First electron affinity
- Br: 3.36 eV
- Kr: no stable anion
- Rb: 0.49 eV
- Sr: 0.052 eV
- Y: 0.31 eV
- Zr: 0.43 eV